Within r2SCAN meta-GGA, KGeBr3 in P2_13 is found to have a volume per atom of 37.9 Å³ per atom.

NbB3 in C2/m was studied in r2SCAN meta-GGA, where its volume per atom equals 8.7 Å³ per atom.

Within r2SCAN meta-GGA, Cs3CrN3 in C2/m is found to have a volume per atom of 23.8 Å³ per atom.

TaMoN2 in P-6m2 was studied in DFT (PBEsol), where its volume per atom equals 10.3 Å³ per atom.

Rb3Na2Ni2F12 in Cm was studied in r2SCAN+U, where its volume per atom equals 15.0 Å³ per atom.

K2GaAlSi2 in P-4m2 was studied in r2SCAN+rVV10, where its volume per atom equals 24.4 Å³ per atom.

Li3CuO2 in Cmme was studied in r2SCANh, where its volume per atom equals 9.0 Å³ per atom.

Within PET-MAD-S 1.6 (machine-learned potential), ZrTi3N4 in P4/mmm is found to have a volume per atom of 10.3 Å³ per atom.

Within r2SCAN+rVV10, RbCr2HTe2 in P4/mmm is found to have a volume per atom of 23.2 Å³ per atom.

Within MACE-MPA-0 (machine-learned potential), Ni2BC in Pbcm (superlattice with 2/2 periodicity) is found to have a volume per atom of 8.2 Å³ per atom.

Within DFT (PBEsol), rock salt HfN in Fm-3m is found to have a volume per atom of 11.4 Å³ per atom. Experiment gives it a volume of 11.53 Å³/atom (diffraction).

PbBiSbTe4 in I-4m2 was studied in MACE-MPA-0 (machine-learned potential), where its volume per atom equals 36.1 Å³ per atom.